DFT results

Zr4PtIn3 [P4/mmm] was studied in DFT (PBEsol), where its average DOS within approximately ±0.4 eV of the Fermi level equals 0.736 states/eV per atom.

Experimentally, AgSbO3 (Fd-3m) has an optical gap of 2.3 eV (at room temperature, by spectroscopic ellipsometry, on a polished pressed pellet). AgSbO3 [Fd-3m] was studied in PBE0, where its theoretical bandgap equals 2.88 eV.

Within DFT (r2SCAN), a H_i-Ag_Zn pair in ZnO is found to have a (+/0) CTL above the VBM of -0.02 eV.

Within DFT (r2SCAN), monoclinic Ge4O2SBr2 [C2/m, No. 12] is found to have a lowest Γ-point phonon frequency excluding acoustic modes (imaginary reported as negative) of -94.30 cm⁻¹, a mean high-frequency relative permittivity of 7.117 and a static refractive index n(0) averaged over directions of 2.668.

monoclinic HgCN2 [P21/c, No. 14] was studied in r2SCAN+rVV10, where its theoretical bandgap equals 2.16 eV.

rhombohedral Fe6Ti7 [R-3m, No. 166] was studied in PBEsol+DMFT, where its highest long-lived on-site d-electron moment in the paramagnetic (PM) phase equals 0.574 μB, its largest instantaneous d-electron local moment equals 1.860 μB and its QP mass enhancement equals 1.578.

Within hybrid DFT (HSE06), YAlSi2O4N2 [C2/c] is found to have a theoretical E_g^dir of 5.74 eV and a bandgap calculated with spin–orbit coupling (SOC) of 5.59 eV.

Within r2SCAN with HSE06 band edges, N_Al in orthorhombic AlScN2 [Pmc21, No. 26] is found to have a number of unpaired electrons in the +2 charge state of 0.00, a number of unpaired electrons in the 0 charge state of 0.00, a number of unpaired electrons in the -2 charge state of 0.00, a number of unpaired electrons in the -3 charge state of 1 and a number of unpaired electrons in the -4 charge state of 0.00.

a cubic LuPd (110)/tetragonal Dy2O2Te (103) stack was studied in r2SCAN+rVV10 with HSE06 band edges (remark: this method failed a lab check: a barrier's change between two metals on one substrate; 4f levels left out), where its electron injection barrier equals 0.18 eV and its hole injection barrier equals 1.48 eV.

Within DFT (r2SCAN), the (111) facet of triclinic Rh2Sr13 [P-1, No. 2] (Sr-terminated, with Sr, Sr, Sr, Sr, Sr and Rh beneath) is found to have a surface energy of 0.36 J m-2.

tetragonal Pt2LaAs2 [I4/mmm, No. 139] was studied in DFT (r2SCAN), where its electron occupation of the 5d subshell per lanthanum atom equals 2.1, its mean energy of the filled lanthanum 5d states measured from the Fermi level equals -3.02 eV, its electron occupation of the 4f subshell per lanthanum atom equals 0.2, its mean energy of the filled lanthanum 4f states measured from the Fermi level equals -1.85 eV, its electron occupation of the 5d subshell per platinum atom equals 8.8 and its mean energy of the filled platinum 5d states measured from the Fermi level equals -3.85 eV.

Sn3GeSi6 [R3m] (+1.12% shear strain between [0001] and [11-20]) was studied in PET-MAD-S 1.6+D3(BJ) (machine-learned potential), where its E_strain equals 0.251 meV atom⁻¹ and its τ equals 0.330 GPa.